{"compound": "AlPO₄", "space_group": "Cc", "method": "r2SCAN+rVV10", "net magnetic moment μ [μ_B/atom]": 0.00}
{"compound": "NiPdCoFe", "space_group": "Pmmm", "system": "-2% uniaxial strain along [100]", "method": "EAM (force field)", "cell volume per atom [A^3/atom]": 12.3}
{"compound": "BiLiNa₂O₄", "space_group": "P2/c", "method": "DFT (r2SCAN)", "net magnetic moment μ [μ_B/atom]": 0.00}
{"compound": "AlIn₅Hf₄", "space_group": "P4/m", "method": "DFT (r2SCAN)", "E_f [eV atom⁻¹]": -0.27}
{"compound": "AlCsSiO₄", "space_group": "P6₃", "method": "hybrid DFT (HSE06)", "calculated direct band gap [eV]": 6.50}
{"compound": "YCaLiF₆", "space_group": "P6̄", "method": "DFT (r2SCAN)", "cell volume per atom [A^3/atom]": 11.6}
{"compound": "Pb₂BaI₆", "space_group": "R3̄", "method": "hybrid DFT (HSE06)", "calculated direct band gap [eV]": 3.74}
{"compound": "Ni₄GeSi₃", "space_group": "R3", "method": "DFT-PBEsol", "remark": "without LO-TO splitting", "highest phonon wavenumber at q = 0 (without LO–TO splitting) [cm^-1]": 373}
{"compound": "La2MgRhO6", "space_group": "P21/c", "method": "DFT-PBE", "mass per unit volume [g/cm³]": 6.60, "formation energy ΔE_cp relative to the most competing phases [meV atom⁻¹]": -30, "cohesive energy [eV atom⁻¹]": 5.96, "density of states at the Fermi level [per eV per atom]": 0.62}
{"compound": "Na2PdS2", "space_group": "Cmc21", "method": "r2SCAN+rVV10", "low-frequency dielectric constant": 10.4}
{"compound": "Ti₂O₇C₂", "space_group": "C2/m", "method": "r2SCAN+rVV10", "minimum optical vibrational frequency [cm^-1]": 146, "frequency of the highest optical mode at the Γ point (LO–TO splitting included) [cm^-1]": 1797, "total width Δω of the hyperbolic spectral ranges [cm^-1]": 755, "lowest polar transverse optical phonon frequency ω_TO [cm^-1]": 146}
{"compound": "B2 CsBr", "method": "DFT-PBEsol", "lattice parameter a [Å]": 4.247, "mass per unit volume [g/cm³]": 4.614, "average distance from each atom to its closest neighbor [Å]": 3.678, "shortest bond length from Br to its first coordination sphere [Å]": 3.678, "distance from bromine to the furthest atom in its first coordination sphere [Å]": 3.678, "experiment": "a = 4.29 Å (cubic CsCl type, quoted experimental value), density = 4.44 g/cm³ (cubic)"}
{"compound": "MoV₂O₆", "space_group": "P4₂/mnm", "system": "double counting: following, kelvin: 600", "method": "PBEsol+DMFT at 600 K, paramagnetic", "paramagnetic DMFT band gap [eV]": 0.4, "DMFT long-time local moment along one axis in the paramagnetic state, maximum over sites [μ_B]": 1.8, "largest instantaneous local magnetic moment along one axis from DMFT [μ_B]": 2.14}
{"compound": "Cr₅B₃", "space_group": "I4/mcm", "method": "DFT (r2SCAN)", "E_f [eV atom⁻¹]": -0.28, "experiment": "formation enthalpy = -248.9 kJ/mol (tetragonal, 298 K)"}
{"compound": "Cd₆S₅Te", "space_group": "P3m1", "system": "neutral Vac_Cd defect (site 3 of 6), 36-atom cell, from the pure elements", "method": "DFT-PBEsol", "formation enthalpy [eV]": 3.73}
{"compound": "VFeTl₂S₄", "space_group": "P4₂22", "method": "hybrid DFT (HSE06)", "E_f [eV atom⁻¹]": -0.75}
{"compound": "Mn₂BaP₂", "space_group": "I4/mmm", "system": "double counting: following, kelvin: 600", "method": "PBEsol+DMFT at 600 K", "magnetic-ion PDOS normalized to the total DOS at the poorer DMFT gap edge (0 when the gap is absent or determined by a wide band) [%]": 0.0}
{"compound": "Ti3Tl", "space_group": "Pm-3m", "method": "DFT (r2SCAN)", "E_f [eV atom⁻¹]": -0.07}
{"compound": "Sn₃V₃CsSb₂", "space_group": "P3m1", "method": "DFT-PBEsol", "net magnetic moment μ [μ_B/atom]": 0.00}
{"compound": "Pt", "system": "+3% biaxial strain in the (001) plane, other dimensions held", "method": "DFT-PBE", "N(E) within ~0.2 eV of E_F [states/eV per atom]": 2.035, "⟨v_F⟩ [10⁵ m/s]": 3.728, "directionally averaged bare plasma frequency [eV]": 8.006, "free-carrier plasma energy in the ab plane [eV]": 7.985, "c-axis unscreened plasma energy [eV]": 8.050, "ρ_0λ averaged over transport directions [10⁻¹⁶ Ω m²]": 3.786, "experiment": "unstrained Pt (Fm-3m): plasma energy = 5.1 eV; unstrained Pt (fcc, Fm-3m): plasma energy = 5.15 eV (optical)"}
{"compound": "WO₃", "space_group": "P31m", "method": "DFT (r2SCAN)", "mass per unit volume [g/cm³]": 6.36, "formation energy ΔE_cp relative to the most competing phases [meV atom⁻¹]": 13, "cohesive energy [eV atom⁻¹]": 6.42, "experiment": "WO3 (P21/c): density = 7.16 g/cm³ (crystalline, approximate), cohesive energy = 2439.8 kJ/mol, or 6.3217 eV per atom (standard enthalpy of atomisation at 298 K)"}
{"compound": "HgAgF₄", "space_group": "I4/mcm", "method": "DFT (r2SCAN)", "cell volume per atom [A^3/atom]": 14.0}
{"compound": "HfZnS₃", "space_group": "Cmc2₁", "method": "r2SCAN+rVV10, averaged at 300 K", "avg. m_h* [m0]": 1.20}
{"compound": "Ti₈HfC", "space_group": "P6₃/mmc", "method": "DFT (r2SCAN)", "mass per unit volume [g/cm³]": 5.71, "cohesive energy [eV atom⁻¹]": 5.33, "density of states at the Fermi level [per eV per atom]": 0.74}